Computed values

crystal  space group  case  theory  remark  result  observed
ZrCoMnSi2  No. 119  -  PBEsol+DMFT  -  electronic specific-heat coefficient γ 54.00 mJ/(mol K²)  -
RhLuO3  No. 62  temperature: 300  self-consistent phonons (a learned potential corrected by r²SCAN, on DFT's structure as the potential relaxed it when warm)  -  vibrational entropy at 300 K from SCPH with an r2SCAN-corrected machine-learning potential 102.0 J/(mol K); dynamical stabilization temperature (SCPH, r2SCAN-corrected potential) 0.0 K; σ^A (300 K, SCPH, r2SCAN-corrected MLIP, no zero-point motion) 0.19  -
Sn2PaNa3S6  No. 12  -  r2SCAN meta-GGA  -  CV at 50 K 104 J/(mol K); CV at 100 K 203 J/(mol K); CV at 200 K 268 J/(mol K); CV at 298 K 284 J/(mol K); CV at 600 K 295 J/(mol K); CV at 1000 K 298 J/(mol K)  -
Sn4Au2Co  No. 12  -  PBEsol+DMFT  -  electronic specific-heat coefficient γ 9.093 mJ/(mol K²)  -
BiMnIrO6  P42nm  -  r²SCAN+U  -  CV at 50 K 29.7 J/(mol K); CV at 100 K 75.6 J/(mol K); CV at 200 K 143.1 J/(mol K); CV at 298 K 177.3 J/(mol K); CV at 600 K 210.6 J/(mol K); CV at 1000 K 219.6 J/(mol K)  -
perovskite SrIrO3  Pnma  -  r2SCAN meta-GGA  -  300 K volume 12.43 A^3/atom; density at 300 K 8.76 g/cm³; bulk modulus without zero-point or thermal effects 189 GPa; bulk modulus K at T = 0 K 184 GPa; bulk modulus K at T = 300 K 182 GPa; heat capacity Cp at 300 K 105.5 J/(mol K)  bulk modulus = 187.1 GPa
Bi3Mn2  No. 167  -  r2SCAN meta-GGA  -  formation energy relative to the convex hull 111 meV/atom; cohesive energy of the solid 2.59 eV atom⁻¹; electronic density of states at the Fermi level N(EF) 0.52 per eV per atom; band-structure Sommerfeld coefficient γ_band 6.15 mJ/(mol K²); density ρ 9.22 g/cm³; DFT+SOC formation energy 0.083 eV atom⁻¹  -
Zn3SiO5  No. 4  -  r²SCAN, harmonic, at constant volume  -  harmonic vibrational heat capacity at 298 K calculated with r2SCAN 162.0 J/(mol K)  -
InRhPtHf  No. 216  -  PBEsol+DMFT  -  electronic specific-heat coefficient γ 5.420 mJ/(mol K²)  -
VScB4  No. 191  -  r2SCAN meta-GGA  -  wavenumber of the lowest-lying optical phonon at the Brillouin zone centre (negative if imaginary) 269.6 cm-1; average linear CTE at 300 K 5.343 ppm/K; basal-plane linear expansion coefficient α⊥ at 300 K 4.047 ppm/K; c-axis coefficient of thermal expansion (CTE) at 300 K 7.934 ppm/K; Grüneisen constant γ at 300 K 1.326; heat capacity at constant pressure (300 K) 91.74 J/(mol K)  -
TiLi4O4  No. 63  -  r²SCAN, quasi-harmonic to first order, at constant pressure, with the electrons' part, if any  -  CP (r²SCAN, T = 300 K) 163.8 J/(mol K)  -
Zr66.7Co33.3 glass  -  -  r2SCAN meta-GGA  a learned potential made the glass  vibrational entropy S_vib at 300 K 4.53 k_B per atom; vibrational zero-point energy 26.2 meV/atom  -
RhY3  No. 62  -  r2SCAN meta-GGA  -  formation energy relative to the convex hull 0.0 meV/atom; cohesive energy of the solid 4.97 eV atom⁻¹; electronic density of states at the Fermi level N(EF) 0.91 per eV per atom; band-structure Sommerfeld coefficient γ_band 8.60 mJ/(mol K²); density ρ 5.63 g/cm³  -
AgAuCa2  No. 123  -  r2SCAN meta-GGA  -  wavenumber of the lowest-lying optical phonon at the Brillouin zone centre (negative if imaginary) 33.30 cm-1; average linear CTE at 300 K 22.23 ppm/K; Grüneisen constant γ at 300 K 1.896; heat capacity at constant pressure (300 K) 102.64 J/(mol K); S(298.15 K) 185.80 J/(mol K)  -
Ni5Pd4(100) slab  No. 139  7.8 Å thick film  PBEsol+DMFT  -  electronic specific-heat coefficient γ 212.67 mJ/(mol K²)  -
tetragonal Nb5Ge3  -  -  r2SCAN meta-GGA  -  vibrational entropy at 50 K 12.8 J/(mol K); vibrational entropy at 100 K 63.2 J/(mol K); vibrational entropy at 200 K 162.4 J/(mol K); vibrational entropy at 298 K 232.8 J/(mol K); vibrational entropy at 600 K 366.4 J/(mol K); vibrational entropy at 1000 K 467.2 J/(mol K)  -
Sr8As5Te  No. 82  -  r²SCAN+rVV10  -  formation energy relative to the convex hull 10 meV/atom; cohesive energy of the solid 3.83 eV atom⁻¹; electronic density of states at the Fermi level N(EF) 0.56 per eV per atom; band-structure Sommerfeld coefficient γ_band 18.3 mJ/(mol K²); density ρ 4.67 g/cm³; DFT+SOC formation energy -1.450 eV atom⁻¹  -
WNa6P4  No. 186  -  r2SCAN meta-GGA  -  CV at 50 K 69 J/(mol K); CV at 100 K 164 J/(mol K); CV at 200 K 233 J/(mol K); CV at 298 K 253 J/(mol K); CV at 600 K 268 J/(mol K); CV at 1000 K 273 J/(mol K)  -
U2ReSi3  P63/mmc  -  r2SCAN meta-GGA  -  formation energy relative to the convex hull 33 meV/atom; cohesive energy of the solid 5.83 eV atom⁻¹; electronic density of states at the Fermi level N(EF) 1.05 per eV per atom; band-structure Sommerfeld coefficient γ_band 14.88 mJ/(mol K²); density ρ 12.35 g/cm³; DFT+SOC formation energy -0.432 eV atom⁻¹  -
Ni3CoRu6  No. 99  -3.6% (001) biaxial strain  PBEsol+DMFT  -  electronic specific-heat coefficient γ 45.43 mJ/(mol K²)  -
TaZr2Ca3N6  No. 12  -  r2SCAN meta-GGA  -  formation energy relative to the convex hull 0.0 meV/atom; cohesive energy of the solid 6.20 eV atom⁻¹; electronic density of states at the Fermi level N(EF) 0.15 per eV per atom; band-structure Sommerfeld coefficient γ_band 4.3 mJ/(mol K²); density ρ 6.14 g/cm³; DFT+SOC formation energy -1.670 eV atom⁻¹  -
Sr8NiFe6RhO24  Pm-3m  -  r²SCAN, quasi-harmonic to first order, at constant pressure, with the electrons' part, if any  -  CP (r²SCAN, T = 300 K) 864 J/(mol K)  -
ZrSe  No. 194  -  r2SCAN meta-GGA  -  formation energy relative to the convex hull 104 meV/atom; cohesive energy of the solid 5.56 eV atom⁻¹; electronic density of states at the Fermi level N(EF) 0.36 per eV per atom; band-structure Sommerfeld coefficient γ_band 1.70 mJ/(mol K²); density ρ 7.07 g/cm³  -
Mn3YSi2  No. 191  -  r2SCAN meta-GGA  -  formation energy relative to the convex hull 64 meV/atom; cohesive energy of the solid 4.34 eV atom⁻¹; electronic density of states at the Fermi level N(EF) 0.44 per eV per atom; band-structure Sommerfeld coefficient γ_band 6.30 mJ/(mol K²); density ρ 5.42 g/cm³  -